We ran r²SCAN on the Fe-Ni compound Fe7Ni2 [P-3m1] (remark: metallic, and in good metals electrons carry most of the heat) and found that its B/G is 2.10, its speed of longitudinal sound waves is 6.14 km s⁻¹, its shear-wave speed cs is 3.31 km s⁻¹, its mean acoustic wave velocity is 3.70 km s⁻¹, its Debye temperature is 486 K and its theoretical minimum κL is 1.4 W/(m K).
We ran r²SCAN on the Nb-Sn compound Nb4Sn3 [I4/mmm] (remark: metallic, and in good metals electrons carry most of the heat) and found that its B/G is 2.02, its speed of longitudinal sound waves is 5.25 km s⁻¹, its shear-wave speed cs is 2.87 km s⁻¹, its mean acoustic wave velocity is 3.20 km s⁻¹, its Debye temperature is 353 K and its theoretical minimum κL is 0.84 W/(m K).
We ran r²SCAN on the Pd-Zn-Al compound Pd8Zn2Al [C2/m] (remark: metallic, and in good metals electrons carry most of the heat) and found that its B/G is 3.57, its speed of longitudinal sound waves is 4.73 km s⁻¹, its shear-wave speed cs is 2.14 km s⁻¹, its mean acoustic wave velocity is 2.41 km s⁻¹, its Debye temperature is 294 K and its theoretical minimum κL is 0.84 W/(m K).
When MgAgBi [F-43m] is calculated with r2SCAN+rVV10 (remark: metallic, and in good metals electrons carry most of the heat), the B/G is 3.25, the speed of longitudinal sound waves is 3.33 km s⁻¹, the shear-wave speed cs is 1.55 km s⁻¹, the mean acoustic wave velocity is 1.75 km s⁻¹, the Debye temperature is 180 K and the theoretical minimum κL is 0.43 W/(m K).
When antiperovskite Mg3AsN is calculated with r²SCAN, the B/G is 1.19, the speed of longitudinal sound waves is 7.48 km s⁻¹, the shear-wave speed cs is 4.71 km s⁻¹, the mean acoustic wave velocity is 5.19 km s⁻¹, the Debye temperature is 628 K and the theoretical minimum κL is 1.6 W/(m K).
We ran r²SCAN on NiPt3Zn4 [I4/mmm] (remark: metallic, and in good metals electrons carry most of the heat) and found that its B/G is 2.76, its speed of longitudinal sound waves is 4.50 km s⁻¹, its shear-wave speed cs is 2.23 km s⁻¹, its mean acoustic wave velocity is 2.50 km s⁻¹, its Debye temperature is 312 K and its theoretical minimum κL is 0.87 W/(m K).
We ran r2SCAN+U on rhombohedral NiLaO3 (remark: metallic, and in good metals electrons carry most of the heat) and found that its B/G is 2.29, its speed of longitudinal sound waves is 6.20 km s⁻¹, its shear-wave speed cs is 3.26 km s⁻¹, its mean acoustic wave velocity is 3.64 km s⁻¹, its Debye temperature is 482 K and its theoretical minimum κL is 1.4 W/(m K). Experiment gives it a Debye temperature of 465 K (rhombohedral perovskite, single crystal, calorimetric, specific heat).
When CaHfS3 [Pnma] is calculated with r²SCAN, the B/G is 1.75, the speed of longitudinal sound waves is 5.37 km s⁻¹, the shear-wave speed cs is 3.06 km s⁻¹, the mean acoustic wave velocity is 3.40 km s⁻¹, the Debye temperature is 362 K and the theoretical minimum κL is 0.82 W/(m K).
We ran r2SCAN+rVV10 on the barium manganese scandium selenide Ba2MnScSe5 [Cmc2_1] (remark: metallic, and in good metals electrons carry most of the heat) and found that its B/G is 2.25, its speed of longitudinal sound waves is 3.63 km s⁻¹, its shear-wave speed cs is 1.92 km s⁻¹, its mean acoustic wave velocity is 2.14 km s⁻¹, its Debye temperature is 211 K and its theoretical minimum κL is 0.45 W/(m K).
When the Sc-Ga-Sn compound Sc6GaSn2 [P-62m] is calculated with r²SCAN (remark: metallic, and in good metals electrons carry most of the heat), the B/G is 1.62, the speed of longitudinal sound waves is 5.40 km s⁻¹, the shear-wave speed cs is 3.14 km s⁻¹, the mean acoustic wave velocity is 3.48 km s⁻¹, the Debye temperature is 364 K and the theoretical minimum κL is 0.80 W/(m K).
When the Fe-Co-Ga compound Fe3Co3Ga2 [Pmmm] is calculated with r²SCAN (remark: metallic, and in good metals electrons carry most of the heat), the B/G is 2.07, the speed of longitudinal sound waves is 5.79 km s⁻¹, the shear-wave speed cs is 3.14 km s⁻¹, the mean acoustic wave velocity is 3.50 km s⁻¹, the Debye temperature is 459 K and the theoretical minimum κL is 1.3 W/(m K).
When CaSr4B3N6 [Im-3m] is calculated with r²SCAN (remark: metallic, and in good metals electrons carry most of the heat), the B/G is 2.11, the speed of longitudinal sound waves is 6.01 km s⁻¹, the shear-wave speed cs is 3.23 km s⁻¹, the mean acoustic wave velocity is 3.61 km s⁻¹, the Debye temperature is 430 K and the theoretical minimum κL is 1.1 W/(m K).
When the La-Ag-Au compound La4AgAu3 [Pmm2] is calculated with r²SCAN (remark: metallic, and in good metals electrons carry most of the heat), the B/G is 4.70, the speed of longitudinal sound waves is 3.00 km s⁻¹, the shear-wave speed cs is 1.22 km s⁻¹, the mean acoustic wave velocity is 1.38 km s⁻¹, the Debye temperature is 136 K and the theoretical minimum κL is 0.33 W/(m K).
We ran r2SCAN+rVV10 on SnZnCuAgTe4 [I-4] and found that its B/G is 2.66, its speed of longitudinal sound waves is 3.54 km s⁻¹, its shear-wave speed cs is 1.77 km s⁻¹, its mean acoustic wave velocity is 1.99 km s⁻¹, its Debye temperature is 191 K and its theoretical minimum κL is 0.41 W/(m K).
We ran r²SCAN on the calcium magnesium selenide CaMgSe2 [P4/mmm] and found that its B/G is 1.47, its speed of longitudinal sound waves is 5.29 km s⁻¹, its shear-wave speed cs is 3.16 km s⁻¹, its mean acoustic wave velocity is 3.50 km s⁻¹, its Debye temperature is 363 K and its theoretical minimum κL is 0.79 W/(m K).
We ran r²SCAN on the lithium indium niobium chloride LiInNb3Cl9 [P-1] and found that its B/G is 1.91, its speed of longitudinal sound waves is 3.18 km s⁻¹, its shear-wave speed cs is 1.77 km s⁻¹, its mean acoustic wave velocity is 1.97 km s⁻¹, its Debye temperature is 205 K and its theoretical minimum κL is 0.46 W/(m K).